{"formula": "K2SnF6", "sg": "P-3m1", "xc": "r2SCAN", "density [g/cm³]": 3.76, "energy above competing phases [meV/atom]": -68, "cohesive energy [eV/atom]": 4.13}
{"formula": "Gd3Ga2", "sg": "P4/mbm", "xc": "r2SCAN", "density [g/cm³]": 7.79, "energy above competing phases [meV/atom]": 24, "cohesive energy [eV/atom]": 4.11}
{"formula": "Cs2Zn3S4", "sg": "Ibam", "expt.": "density 4.22 g/cm³ (Cs2Mn3S4 type, directly measured density)", "xc": "r2SCAN+rVV10", "density [g/cm³]": 4.34, "energy above competing phases [meV/atom]": -40, "cohesive energy [eV/atom]": 3.29}
{"formula": "NbV6Ge4As2", "sg": "P6/mmm", "xc": "r2SCAN", "density [g/cm³]": 7.23, "energy above competing phases [meV/atom]": 46, "cohesive energy [eV/atom]": 4.73, "states at Fermi level [per eV per atom]": 0.70}
{"formula": "Cs2Na3ScTe4", "sg": "C222", "xc": "r2SCAN+rVV10", "density [g/cm³]": 3.87, "energy above competing phases [meV/atom]": 25, "cohesive energy [eV/atom]": 3.20}
{"formula": "Y4S5", "sg": "I4/m", "xc": "r2SCAN", "density [g/cm³]": 4.10, "energy above competing phases [meV/atom]": 7, "cohesive energy [eV/atom]": 5.84, "states at Fermi level [per eV per atom]": 0.32}
{"formula": "Ni3O2", "sg": "R-3m", "xc": "PBEsol", "density [g/cm³]": 6.402, "mean distance to the nearest neighbour [Å]": 1.768, "lattice constant a [Å]": 5.733, "lattice constant c [Å]": 5.688, "mean distance from the O site to its 6 nearest neighbours [Å]": 2.313}
{"formula": "MoNiP2", "sg": "P63/mmc", "xc": "PBE", "density [g/cm³]": 6.63, "energy above competing phases [meV/atom]": -21, "cohesive energy [eV/atom]": 5.11, "states at Fermi level [per eV per atom]": 0.29}
{"formula": "PrCuPtO4", "sg": "C2/c", "xc": "PBE", "density [g/cm³]": 8.71, "energy above competing phases [meV/atom]": -22, "states at Fermi level [per eV per atom]": 0.44}
{"formula": "K2SiO3", "sg": "Cmcm", "expt.": "K2SiO3 (phase not stated): density 2.27 g/cm³", "xc": "r2SCAN", "density [g/cm³]": 2.59, "energy above competing phases [meV/atom]": 20, "cohesive energy [eV/atom]": 5.00}
{"formula": "CaAu2O4", "sg": "I41/a", "xc": "r2SCAN+rVV10", "density [g/cm³]": 9.24, "energy above competing phases [meV/atom]": -219, "cohesive energy [eV/atom]": 4.31}
{"formula": "Zr6Pb2Se", "sg": "P-62m", "xc": "r2SCAN", "density [g/cm³]": 8.62, "energy above competing phases [meV/atom]": 10, "cohesive energy [eV/atom]": 5.27, "states at Fermi level [per eV per atom]": 0.56}
{"formula": "PbHgF6", "sg": "R-3", "xc": "r2SCAN", "density [g/cm³]": 6.77, "energy above competing phases [meV/atom]": -11, "cohesive energy [eV/atom]": 2.97}
{"formula": "ordered VBr2.5Cl0.5", "sg": "P1", "xc": "r2SCAN+U+rVV10", "density [g/cm³]": 4.15, "energy above competing phases [meV/atom]": 2}
{"formula": "SiPO3N", "sg": "R3", "xc": "r2SCAN", "density [g/cm³]": 1.87, "energy above competing phases [meV/atom]": 62, "cohesive energy [eV/atom]": 5.66}
{"formula": "LiPSe2", "sg": "Pc", "xc": "r2SCAN", "density [g/cm³]": 3.78, "cohesive energy [eV/atom]": 3.09}
{"formula": "UO2(SO3)", "sg": "P21/m", "xc": "r2SCAN", "density [g/cm³]": 5.17, "energy above competing phases [meV/atom]": 88, "cohesive energy [eV/atom]": 5.58}
{"formula": "NaCrSe2", "sg": "R-3m", "xc": "r2SCAN+rVV10", "density [g/cm³]": 4.74, "energy above competing phases [meV/atom]": -100, "cohesive energy [eV/atom]": 3.67}
{"formula": "Cu3Au-type NbIr3", "expt.": "density 18.8 g/cm³ (L12), a = 3.89 Å (diffraction)", "xc": "PBEsol", "density [g/cm³]": 19.01, "mean distance to the nearest neighbour [Å]": 2.745, "lattice constant a [Å]": 3.881, "mean distance from the Nb site to its 12 nearest neighbours [Å]": 2.745}
{"formula": "Fe2CuGe", "sg": "P4/mmm", "xc": "r2SCAN", "density [g/cm³]": 8.35, "energy above competing phases [meV/atom]": 62, "cohesive energy [eV/atom]": 4.26, "states at Fermi level [per eV per atom]": 0.52}
{"formula": "Lu3PtAg2Al3", "sg": "P-62m", "xc": "r2SCAN", "density [g/cm³]": 9.48, "energy above competing phases [meV/atom]": 24, "cohesive energy [eV/atom]": 4.59, "states at Fermi level [per eV per atom]": 0.54}
{"formula": "K2O", "sg": "Pnma", "expt.": "K2O (Fm-3m): density 2.3 g/cm³ (298 K); K2O (antifluorite, Fm-3m): cohesive energy 2.735 eV per atom", "xc": "r2SCAN", "density [g/cm³]": 2.64, "energy above competing phases [meV/atom]": 28, "cohesive energy [eV/atom]": 2.65}
{"formula": "Sr3CaCu", "sg": "R-3m", "xc": "r2SCAN", "density [g/cm³]": 2.76, "cohesive energy [eV/atom]": 2.30}
{"formula": "Mg2Pt2Sn", "sg": "P-3m1", "xc": "r2SCAN", "density [g/cm³]": 9.68, "energy above competing phases [meV/atom]": 99, "cohesive energy [eV/atom]": 4.31, "states at Fermi level [per eV per atom]": 0.37}